Calculated properties

| Compound | Space group | Case | Theory | Remark | Result | expt. |
|---|---|---|---|---|---|---|
| Zn$_7$P$_{10}$ | #43 | oxygen incorporated on the phosphorus sublattice ($\mathrm{O_{P}}$), Wyckoff 16b, (x, y, z) = (0.08, 0.25, 0.21) | DD-RSH-CAM | - | transition level above valence band (+1/-1) 1.63 eV; transition level below conduction band (+1/-1) 0.44 eV | - |
| Nd$_2$Ru$_2$Al | #71 | at 5 GPa | GGA-PBEsol | - | volume 19 Å³ per atom | - |
| NbVS4 | Pm | - | r2SCAN+rVV10 | - | theoretical least direct gap 0.51 eV | - |
| CaZn2IrO6 | C2/c | - | r2SCAN shifted to the HSE06 gap | - | refractive index at long wavelengths 2.58; electronic permittivity 6.64; refractive index at 589 nm 3.63; birefringence at long wavelengths 0.149; birefringence at 589 nm 0.373; onset of direct absorption at 1 per μm 1.94 eV | - |
| La3MgSn12 | P4/mmm | - | r²SCAN | - | reflectance (450 nm) 69 %; reflectance (550 nm) 74 %; reflectance (633 nm) 77 %; reflectance (650 nm) 77 % | - |
| BaSrCu$_2$As$_4$ | #38 | - | r²SCAN | - | unscreened plasma energy of free electrons 5.07 eV; least unscreened plasma energy over polarisations 1.19 eV; lowest plasmon 12.96 eV; sunlight absorbed by an opaque piece 47 %; daylight through a 10 nm film 48 %; width of hyperbolic range 1.08 eV | - |
| CuCoAuSe$_3$ | #14 | - | r2SCAN+rVV10 | the magnetic order is undecided | largest atomic moment 1.09 μB; magnetisation 0.09 T; size of the spin polarisation at Fermi level 49 %; lead of parallel spins over the best other order 0.0 meV per magnetic atom | - |
| Rb$_3$MgH$_5$ | #140 | - | DD-r2SCANH with spin-orbit coupling | - | excess of the least direct gap over the band gap by DD-r2SCANH 0.04 eV | - |
| AgCd2InSe2S2 | Fmm2 | - | PET-OMat-S+D3(BJ) (machine-learned potential) | - | formation energy -0.5 eV per atom | - |
| Na$_2$SrBr$_2$Cl$_2$ | #12 | - | r2SCAN+rVV10 | - | field gradient Vzz (Na) -0.35 ×10²¹ V/m²; field gradient's asymmetry (Na) 0.83; quadrupole coupling size (Na) 0.887 MHz; highest NQR line (Na) 0.492 MHz; field gradient Vzz (Sr) -3.60 ×10²¹ V/m²; field gradient's asymmetry (Sr) 0.71 | - |
| TlGeBiI$_6$ | #149 | - | PET-OMat-S+D3(BJ) (machine-learned potential) | - | elastic constant C44 6.28 GPa; Poisson's ratio (Hill average) 0.378; longitudinal speed of sound in a polycrystal 1.988 km/s; transverse speed of sound in a polycrystal 0.881 km/s; elastic Debye temperature 84.84 K | - |
| Y$_3$Sc$_2$SiTe$_5$ | #12 | (010)-plane biaxial strain: -0.8% | HSEsol+SOC | - | theoretical band gap 0.0 eV | - |
| K$_2$AuI | #11 | - | r2SCAN+rVV10 | - | electrons per atom (filled shells, K 3p) 6.0; band centre from the valence band top (filled shells, K 3p) -14.19 eV; electrons per atom (filled shells, Au 5d) 9.9; band centre from the valence band top (filled shells, Au 5d) -2.72 eV; electrons per atom (filled shells, I 5p) 5.7; band centre from the valence band top (filled shells, I 5p) -2.56 eV | - |
| BaLaNi2As2 | P-3m1 | - | r²SCAN | - | field gradient Vzz (Ba) -12.7 ×10²¹ V/m²; field gradient's asymmetry (Ba) 0.00; quadrupole coupling size (Ba) 72.7 MHz; highest NQR line (Ba) 36.3 MHz; field gradient Vzz (La) -4.06 ×10²¹ V/m²; field gradient's asymmetry (La) 0.00 | - |
| KNiGa2(PO4)3·2H2O(001) surface | C2/c, no. 15 | O termination above a half layer of H and OH, from the bulk band edges | r2SCAN+U | - | surface ionization energy 8.0 eV | - |
| t-HfO$_2$ | - | - | GGA-PBEsol | - | lattice thermal conductivity along the c axis at 300 K 4.000 W/(m K) | HfO2 (phase not stated): thermal conductivity 1.7 W/(m K) (298 K, typical insulator ceramic, specific gravity 9.0) |
| Ba3FeNb2O9 | P-3m1 | - | r2SCAN+U | - | theoretical least direct gap 1.66 eV | - |
| V$_2$Co$_3$Ni$_3$ | #47 | - | r²SCAN | - | field gradient Vzz (V) 0.17 ×10²¹ V/m²; field gradient's asymmetry (V) 0.14; quadrupole coupling size (V) 0.216 MHz; highest NQR line (V) 0.046 MHz | - |
| Tl$_2$SrCaF$_6$ | #14 | - | r²SCAN | - | electrons per atom (filled shells, Tl 6s) 1.9; band centre from the valence band top (filled shells, Tl 6s) -2.09 eV; electrons per atom (filled shells, Tl 6p) 0.4; band centre from the valence band top (filled shells, Tl 6p) -2.32 eV; electrons per atom (filled shells, F 2p) 5.7; band centre from the valence band top (filled shells, F 2p) -2.03 eV | - |
| CaIrO3-type Al$_2$O$_3$ | #63 | at 3 GPa | PET-MAD-S 1.6 (machine-learned potential) | - | volume 8 Å³ per atom | Al2O3 (R-3c) at ambient pressure: volume 8.48 Å³/atom (diffraction) |
| Ru(Se$_2$O$_5$)(SeO$_4$) | #9 | - | r²SCAN | - | volume 15 Å³ per atom | - |
| LiYMo$_3$O$_8$ | #156 | - | HSE | - | theoretical least direct gap 1.56 eV | - |
| MgHgZn$_2$S$_4$ | #121 | - | r²SCAN | - | density 4.61 g/cm³; energy above competing phases 31 meV/atom; cohesive energy 3.06 eV/atom | - |
| Sc$_2$S$_2$BrCl | #25 | - | r2SCAN + spin-orbit coupling | - | valence spin splitting 0.00 meV; conduction spin splitting 3 meV | - |
| junction between ZnO and Mg$_{0.125}$Cd$_{0.0625}$Zn$_{0.8125}$O grown on GaN(10−10) | - | - | HSE06 + spin-orbit coupling | - | electron barrier from the first layer into the second 0.009 eV; theoretical first layer's gap 2.475 eV; theoretical second layer's gap 2.544 eV | - |
| Mg$_2$CdSe$_2$Te | #36 | - | r2SCAN+D3(BJ) | - | hole mass (harmonic mean over directions) 0.556 m_e | - |
| Rh$_2$SnBi | #26 | - | r²SCAN | - | permittivity at 633 nm (ε1) 1.2; permittivity at 633 nm (ε2) 21 | - |
| GaAl$_3$As$_2$Bi$_2$ | #156 | - | GGA-PBEsol | - | volume 27 Å³ per atom | - |
| Ba2CuO2F | R-3m | - | r²SCAN | - | electron Frohlich coupling 4.86; electron polaron binding 182 meV; mean longitudinal polar phonon 35 meV | - |
| Pd$_8$Sb | #139 | - | r²SCAN | - | permittivity at 633 nm (ε1) -12; permittivity at 633 nm (ε2) 20 | - |
| ordered Hf$_{0.5}$Ti$_{0.5}$O$_2$ | #88 | p-type transport | r2SCAN + spin-orbit coupling | - | Seebeck coefficient at 600 K (doping 1e+18 per cm³) 780 μV/K; Seebeck coefficient at 600 K (doping 1e+19 per cm³) 582 μV/K; Seebeck coefficient at 600 K (doping 1e+20 per cm³) 386 μV/K; Seebeck coefficient at 600 K (doping 1e+21 per cm³) 206 μV/K | - |
| Laves phase U$_2$Fe$_3$Ge | #194 | - | r²SCAN | - | magnetic moment 0.3 μB per atom | saturation moment per atom 0.1667 μB (2 K, magnetisation) |